Experiment gives CoSi (P213) at ambient pressure a linear thermal expansion coefficient of 11.1 10⁻⁶/K (293 to 1073 K), a heat capacity of 44.335 J/(mol K) (298.15 K) and a standard entropy of 10.3 cal/(mol K) (single crystal, 298 K). We ran DFT-PBEsol on epsilon-cobalt monosilicide (CoSi) (pressure: 3 GPa) and found that its minimum optical phonon frequency ω_min at the Γ point (imaginary modes negative) is 210.2 cm⁻¹, its orientation-averaged linear thermal expansion coefficient αL(300 K) is 7.713 ppm/°C, its average Grüneisen parameter at room temperature is 1.783, its Cp at room temperature is 42.32 J/(mol K) and its entropy at 298.15 K is 39.24 J/(mol K).
Experiment gives V3Si (Pm-3n) a linear thermal expansion coefficient of 8 10⁻⁶/K (A15, Cr3Si type), a heat capacity of 90.8 J/(mol K) (298.15 K) and a standard entropy of 101.46 J/(mol K) (298 K). When A15 V3Si (Pm-3n) is calculated with DFT-PBEsol, the minimum optical phonon frequency ω_min at the Γ point (imaginary modes negative) is 91.88 cm⁻¹, the orientation-averaged linear thermal expansion coefficient αL(300 K) is 7.213 ppm/°C, the average Grüneisen parameter at room temperature is 1.487, the Cp at room temperature is 92.96 J/(mol K) and the entropy at 298.15 K is 97.12 J/(mol K).
When rhombohedral ordered Mg0.5Cd0.5S (No. 160) is calculated with PET-OMAD-S (machine-learned potential), the minimum optical phonon frequency ω_min at the Γ point (imaginary modes negative) is 57.52 cm⁻¹, the orientation-averaged linear thermal expansion coefficient αL(300 K) is 5.055 ppm/°C, the average Grüneisen parameter at room temperature is 0.553, the Cp at room temperature is 45.34 J/(mol K) and the entropy at 298.15 K is 62.26 J/(mol K).
As measured, CaCl2 (Pnnm) has a linear thermal expansion coefficient of 22.3 10⁻⁶/K (300 to 463 K) and a heat capacity of 72.63 J/(mol K) (298 K). As measured, CaCl2 (hydrophilite, Pnnm) has a standard entropy of 104.6 J/(mol K) (298.15 K). We ran DFT-PBEsol on cubic CaCl2 (calcium dichloride) (No. 225) and found that its minimum optical phonon frequency ω_min at the Γ point (imaginary modes negative) is 158.8 cm⁻¹, its orientation-averaged linear thermal expansion coefficient αL(300 K) is 26.30 ppm/°C, its average Grüneisen parameter at room temperature is 2.110, its Cp at room temperature is 74.85 J/(mol K) and its entropy at 298.15 K is 106.05 J/(mol K).
We ran PET-OMAD-S (machine-learned potential) on tetragonal CoAl3 (No. 123) and found that its minimum optical phonon frequency ω_min at the Γ point (imaginary modes negative) is 106.8 cm⁻¹, its orientation-averaged linear thermal expansion coefficient αL(300 K) is 16.98 ppm/°C, its average Grüneisen parameter at room temperature is 2.018, its Cp at room temperature is 91.32 J/(mol K) and its entropy at 298.15 K is 97.56 J/(mol K).
Experimentally, InI (Cmcm) at ambient pressure has a linear thermal expansion coefficient of 17 10⁻⁶/K (along a, 295 K, room-temperature value quoted from Sidorov et al.), a heat capacity of 12.394 cal/(mol K) (298 K) and a standard entropy of 130 J/(mol K) (298 K). We ran DFT-PBEsol on orthorhombic InI (indium monoiodide) (No. 63) (pressure: 1 GPa) and found that its minimum optical phonon frequency ω_min at the Γ point (imaginary modes negative) is 23.37 cm⁻¹, its orientation-averaged linear thermal expansion coefficient αL(300 K) is 30.23 ppm/°C, its average Grüneisen parameter at room temperature is 1.970, its Cp at room temperature is 52.12 J/(mol K) and its entropy at 298.15 K is 112.90 J/(mol K).
When fluorite-type platinum dialuminide (PtAl2) is calculated with PET-OMAD-S (machine-learned potential), the minimum optical phonon frequency ω_min at the Γ point (imaginary modes negative) is 239.5 cm⁻¹, the orientation-averaged linear thermal expansion coefficient αL(300 K) is 7.952 ppm/°C, the average Grüneisen parameter at room temperature is 1.442, the Cp at room temperature is 68.64 J/(mol K) and the entropy at 298.15 K is 86.52 J/(mol K).
Experimentally, GeTe (R3m) at ambient pressure has a linear thermal expansion coefficient of 23 10⁻⁶/K (298 K), a heat capacity of 52.51 J/(mol K) (298 K) and a standard entropy of 21.5 cal/(mol K) (298 K). When alpha-germanium(II) telluride (GeTe) (pressure: 4.5 GPa) is calculated with DFT-PBEsol, the minimum optical phonon frequency ω_min at the Γ point (imaginary modes negative) is 62.10 cm⁻¹, the orientation-averaged linear thermal expansion coefficient αL(300 K) is 10.14 ppm/°C, the α⊥c(300 K) is 12.57 ppm/°C, the average Grüneisen parameter at room temperature is 1.231, the Cp at room temperature is 49.10 J/(mol K) and the entropy at 298.15 K is 84.24 J/(mol K).
When delafossite copper scandium oxide (CuScO2) (No. 166) is calculated with DFT-PBEsol, the minimum optical phonon frequency ω_min at the Γ point (imaginary modes negative) is 134.7 cm⁻¹, the orientation-averaged linear thermal expansion coefficient αL(300 K) is 2.953 ppm/°C, the α⊥c(300 K) is 5.737 ppm/°C, the c-axis coefficient of thermal expansion (CTE) at room temperature is -2.614 ppm/°C, the average Grüneisen parameter at room temperature is 0.480 and the Cp at room temperature is 78.76 J/(mol K).
We ran PET-OMAD-S (machine-learned potential) on L12 hafnium trialuminide (HfAl3) and found that its minimum optical phonon frequency ω_min at the Γ point (imaginary modes negative) is 184.0 cm⁻¹, its orientation-averaged linear thermal expansion coefficient αL(300 K) is 14.32 ppm/°C, its average Grüneisen parameter at room temperature is 2.006, its Cp at room temperature is 93.24 J/(mol K) and its entropy at 298.15 K is 116.64 J/(mol K).
We ran PET-OMAD-S (machine-learned potential) on hexagonal AuGaO2 (No. 194) and found that its minimum optical phonon frequency ω_min at the Γ point (imaginary modes negative) is 52.19 cm⁻¹, its orientation-averaged linear thermal expansion coefficient αL(300 K) is 8.061 ppm/°C, its α⊥c(300 K) is 9.424 ppm/°C, its c-axis coefficient of thermal expansion (CTE) at room temperature is 5.337 ppm/°C, its average Grüneisen parameter at room temperature is 1.397 and its Cp at room temperature is 80.88 J/(mol K).
As measured, YB2 (P6/mmm) has a linear thermal expansion coefficient of 8.5 10⁻⁶/K (along c, 300 to 900 K) and a linear thermal expansion coefficient of 9.4 10⁻⁶/K (in the basal plane, 300 to 900 K). When AlB2-type yttrium diboride (YB2) is calculated with PET-OMAD-S (machine-learned potential), the minimum optical phonon frequency ω_min at the Γ point (imaginary modes negative) is 349.1 cm⁻¹, the orientation-averaged linear thermal expansion coefficient αL(300 K) is 7.388 ppm/°C, the α⊥c(300 K) is 8.016 ppm/°C, the c-axis coefficient of thermal expansion (CTE) at room temperature is 6.132 ppm/°C, the average Grüneisen parameter at room temperature is 1.348 and the Cp at room temperature is 54.54 J/(mol K).
When layered LiRhO2 is calculated with DFT-PBEsol, the minimum optical phonon frequency ω_min at the Γ point (imaginary modes negative) is 148.9 cm⁻¹, the orientation-averaged linear thermal expansion coefficient αL(300 K) is 15.78 ppm/°C, the α⊥c(300 K) is 10.37 ppm/°C, the c-axis coefficient of thermal expansion (CTE) at room temperature is 26.62 ppm/°C, the average Grüneisen parameter at room temperature is 1.723 and the Cp at room temperature is 79.28 J/(mol K).
When tetragonal ordered Sc0.5Al0.5N (No. 123) is calculated with PET-OMAD-S (machine-learned potential), the minimum optical phonon frequency ω_min at the Γ point (imaginary modes negative) is 191.3 cm⁻¹, the orientation-averaged linear thermal expansion coefficient αL(300 K) is 13.78 ppm/°C, the α⊥c(300 K) is 12.11 ppm/°C, the c-axis coefficient of thermal expansion (CTE) at room temperature is 17.10 ppm/°C, the average Grüneisen parameter at room temperature is 2.744 and the Cp at room temperature is 38.38 J/(mol K).
When Heusler ScAu2Al is calculated with PET-OMAD-S (machine-learned potential), the minimum optical phonon frequency ω_min at the Γ point (imaginary modes negative) is 67.62 cm⁻¹, the orientation-averaged linear thermal expansion coefficient αL(300 K) is 17.21 ppm/°C, the average Grüneisen parameter at room temperature is 2.659, the Cp at room temperature is 99.16 J/(mol K) and the entropy at 298.15 K is 174.44 J/(mol K).
We ran PET-OMAD-S (machine-learned potential) on NbIr3 (Pm-3m) and found that its minimum optical phonon frequency ω_min at the Γ point (imaginary modes negative) is 136.2 cm⁻¹, its orientation-averaged linear thermal expansion coefficient αL(300 K) is 6.039 ppm/°C, its average Grüneisen parameter at room temperature is 2.042, its Cp at room temperature is 96.24 J/(mol K) and its entropy at 298.15 K is 135.32 J/(mol K).
When AuCu2 (Fd-3m) is calculated with PET-OMAD-S (machine-learned potential), the minimum optical phonon frequency ω_min at the Γ point (imaginary modes negative) is 49.15 cm⁻¹, the orientation-averaged linear thermal expansion coefficient αL(300 K) is 18.44 ppm/°C, the average Grüneisen parameter at room temperature is 2.937, the Cp at room temperature is 74.85 J/(mol K) and the entropy at 298.15 K is 118.50 J/(mol K).
In the lab, Ge (Fd-3m) at ambient pressure shows a Grüneisen parameter of 0.72 (298 K). In the lab, Ge (diamond (A4), Fd-3m) at ambient pressure shows a linear thermal expansion coefficient of 6 10⁻⁶/K (mean value). In the lab, Ge (diamond cubic, Fd-3m) at ambient pressure shows a linear thermal expansion coefficient of 6 10⁻⁶/K (300 K) and a heat capacity of 23.3 J/(mol K) (300 K). In the lab, Ge (diamond, Fd-3m) at ambient pressure shows a linear thermal expansion coefficient of 5.9 10⁻⁶/K (300 K). When hexagonal-diamond germanium (Ge) (No. 194) (pressure: 1.5 GPa) is calculated with DFT-PBEsol, the minimum optical phonon frequency ω_min at the Γ point (imaginary modes negative) is 43.23 cm⁻¹, the orientation-averaged linear thermal expansion coefficient αL(300 K) is 4.865 ppm/°C, the α⊥c(300 K) is 4.670 ppm/°C, the c-axis coefficient of thermal expansion (CTE) at room temperature is 5.253 ppm/°C, the average Grüneisen parameter at room temperature is 0.641 and the Cp at room temperature is 23.09 J/(mol K).
We ran DFT-PBEsol on tetragonal TiVC2 (No. 123) and found that its minimum optical phonon frequency ω_min at the Γ point (imaginary modes negative) is 290.6 cm⁻¹, its orientation-averaged linear thermal expansion coefficient αL(300 K) is 6.504 ppm/°C, its α⊥c(300 K) is 6.839 ppm/°C, its c-axis coefficient of thermal expansion (CTE) at room temperature is 5.835 ppm/°C, its average Grüneisen parameter at room temperature is 1.851 and its Cp at room temperature is 70.32 J/(mol K).
We ran PET-OMAD-S (machine-learned potential) on tetragonal AlB2P2As (No. 119) and found that its minimum optical phonon frequency ω_min at the Γ point (imaginary modes negative) is 144.6 cm⁻¹, its orientation-averaged linear thermal expansion coefficient αL(300 K) is 4.151 ppm/°C, its average Grüneisen parameter at room temperature is 0.739, its Cp at room temperature is 109.56 J/(mol K) and its entropy at 298.15 K is 99.54 J/(mol K).
We ran DFT-PBEsol on monoclinic ordered Cd0.25Zn0.75S (No. 8) and found that its minimum optical phonon frequency ω_min at the Γ point (imaginary modes negative) is 50.00 cm⁻¹, its orientation-averaged linear thermal expansion coefficient αL(300 K) is 5.651 ppm/°C, its average Grüneisen parameter at room temperature is 0.670, its Cp at room temperature is 45.58 J/(mol K) and its entropy at 298.15 K is 63.00 J/(mol K).
When Cd2STe (P-4m2) is calculated with PET-OMAD-S (machine-learned potential), the minimum optical phonon frequency ω_min at the Γ point (imaginary modes negative) is 39.82 cm⁻¹, the orientation-averaged linear thermal expansion coefficient αL(300 K) is 2.892 ppm/°C, the average Grüneisen parameter at room temperature is 0.308, the Cp at room temperature is 95.48 J/(mol K) and the entropy at 298.15 K is 170.16 J/(mol K).
As measured, SrPd2As2 (I4/mmm) has a heat capacity of 124 J/(mol K) (300 K, relaxation calorimetry). We ran DFT-PBEsol on SrPd2As2 (I4/mmm) and found that its minimum optical phonon frequency ω_min at the Γ point (imaginary modes negative) is 32.07 cm⁻¹, its orientation-averaged linear thermal expansion coefficient αL(300 K) is 17.46 ppm/°C, its average Grüneisen parameter at room temperature is 2.312, its Cp at room temperature is 126.30 J/(mol K) and its entropy at 298.15 K is 208.85 J/(mol K).
When CdS (P63mc) is measured, the linear thermal expansion coefficient is 4 10⁻⁶/K (wurtzite), the Grüneisen parameter is 0.61 (298 K), the heat capacity is 49.62 J/(mol K) (300 K) and the standard entropy is 71 J/(mol K) (wurtzite, 298 K). When wurtzite cadmium(II) sulfide (CdS) (No. 186) is calculated with DFT-PBEsol, the minimum optical phonon frequency ω_min at the Γ point (imaginary modes negative) is 44.09 cm⁻¹, the orientation-averaged linear thermal expansion coefficient αL(300 K) is 3.553 ppm/°C, the average Grüneisen parameter at room temperature is 0.422, the Cp at room temperature is 46.34 J/(mol K) and the entropy at 298.15 K is 72.84 J/(mol K).